First-principles data

We ran DFT-PBEsol on AlGa6AsSb6 (#160) (+2% equibiaxial strain in (0001)) and found that its atomic volume is 28.7 Å³/atom.
We ran DFT-r2SCAN on PdSr2O3 (#71) and found that its atomic volume is 15.1 Å³/atom. Experiment gives it a volume of 15.10 Å³/atom (diffraction).
We ran r2SCAN+rVV10 on Ga2Te5 (Cc) and found that its C46 is 0.0 GPa.
We ran r2SCAN+D3(BJ) on Mo2WTaS8 (#156) (+1% equibiaxial strain in (0001)) and found that its lowest optical-branch frequency at the BZ center (negative for an imaginary mode) is 17.86 1/cm.
When Cu6La3Ba3O14 (#42) is calculated with DFT-r2SCAN, the barium 5p occupation number per atom is 5.9, the centroid of the occupied Ba 5p PDOS (EF = 0) is -11.37 eV, the lanthanum 5d occupation number per atom is 1.2, the centroid of the occupied La 5d PDOS (EF = 0) is -3.57 eV, the lanthanum 4f occupation number per atom is 0.2 and the centroid of the occupied La 4f PDOS (EF = 0) is -2.42 eV.
We ran r2SCAN+rVV10 with HSE06 band edges on a Tb-site vacancy in TbKS2 (#166) (remark: further charges may be stable) and found that its emission FWHM at 300 K for electron capture in charge state -2 is 0.42 eV.
We ran r2SCAN+rVV10 on Ac2NdCs3Se6 (#12) (remark: 4f levels left out) and found that its hull distance is 5 meV per atom, its calculated density is 5.52 g cm⁻³ and its SOC-corrected formation energy is -2.061 eV/atom.
When ErSi (#62) is calculated with DFT-r2SCAN, the real permittivity ε′ at 633 nm is 7.5 and the ε″(633 nm) is 13.
When GaAs/In0.1875Ga0.8125P, coherently strained to (110)-oriented GaAs is calculated with HSE06 + spin-orbit coupling, the barrier height for electrons going from GaAs to In0.1875Ga0.8125P is 0.222 eV, the barrier height for holes going from GaAs to In0.1875Ga0.8125P is 0.385 eV, the theoretical band gap Eg of GaAs is 1.304 eV and the theoretical band gap Eg of In0.1875Ga0.8125P is 1.911 eV.
When a RhV(100) slab (#65) (V-terminated, with V beneath and, on the other side, terminated by 2 Rh, with V beneath) is calculated with DFT-r2SCAN, the averaged surface energy E_surf is 2.54 J m⁻² and the directionally averaged mean tensile surface stress f is 1.8 N/m.
When GaTb3O6 (#36) is calculated with r2SCAN shifted to the HSE06 gap, the long-wavelength index of refraction is 1.92, the clamped-ion dielectric permittivity ε(∞) is 3.69, the 589 nm refractive index is 1.95, the Δn(λ → ∞) is 0.029, the birefringence at 589 nm is 0.031 and the constringence is 46.
When NiMgP (#62) is calculated with DFT-r2SCAN, the interband ε2 at 3 eV is 12 and the interband ε2 at 5 eV is 9.0.
When tetragonal CeC2 (#139) is calculated with DFT-r2SCAN, the 5d-projected local density of states at the Fermi level per eV per cerium atom is 0.44, the 4f-projected local density of states at the Fermi level per eV per cerium atom is 1.22 and the 2p-projected local density of states at the Fermi level per eV per carbon atom is 0.14.
When a WNiO4(010) slab (#14) (film 7.0 angstroms in thickness) is calculated with BEEF-vdW, the maximum local spin moment is 1.561 μB.
When SnPb4Te5 (#71) is calculated with DFT (LDA) (remark: doubtful), the electron effective mass is 0.11 m_0.
We ran DFT-r2SCAN on As on Te's site next to Ga on Cd's site in zinc-blende CdTe (F-43m) and found that its Eb (positive means attraction) for As_{Te}^{-} + Ga_{Cd}^{+} → (As_{Te}-Ga_{Cd})^{0} is 0.62 eV.
When La5AgSn2 (I4/mmm) is calculated with DFT-r2SCAN, the real permittivity ε′ at 633 nm is -6.2 and the ε″(633 nm) is 19.
We ran r2SCANh on PbGe8Si7S32 (#81) and found that its net magnetic moment μ is 0.00 μB/atom.
When CuAg3I4 (#121) is calculated with r2SCAN+rVV10, the theoretical Eg (direct) is 1.51 eV and the theoretical Eg^SOC is 1.34 eV.
When AgIr5Sc6 (#71) is calculated with DFT-r2SCAN, the B0 is 161 GPa.
When Ni2NdAs2 (#139) is calculated with DFT-r2SCAN, the ħω_p (intraband, unscreened) is 4.43 eV, the smallest principal Drude plasma energy ħω_p is 4.16 eV, the lowest plasmon energy is 17.19 eV, the Q_LSP (−ε′/ε″) at 633 nm is 0.19, the fraction of incident sunlight absorbed by an opaque specimen is 45 % and the light transmittance τv of a 10 nm layer is 35 %.
When CoMn3Mo2 (#166) is calculated with DFT-r2SCAN, the site-resolved magnetic moment (Mo) is -0.13 μB and the site-resolved magnetic moment (Co) is 0.54 μB.
When interstitial S in SrIn2S4 (Fddd) is calculated with r2SCAN+rVV10 with HSE06 band edges, the zero-phonon line for hole capture in charge state -2 is 1.75 eV, the relaxation energy for hole capture in charge state -2 is 0.74 eV, the average phonon energy for hole capture in charge state -2 is 15 meV, the lower limit on the Huang–Rhys factor for hole capture by a center of charge -2 is 50.9, the classical barrier for nonradiative hole capture in charge state -2 is 0.34 eV and the emission peak energy for radiative hole capture in charge state -2 is 1.01 eV.
When Pt2SnVSe6 (P21/m) is calculated with r2SCAN+rVV10, the calculated density is 7.89 g cm⁻³, the formation energy with respect to competing phases is 47 meV per atom, the cohesive energy is 4.26 eV/atom and the electronic DOS g(EF) is 0.19 per eV per atom.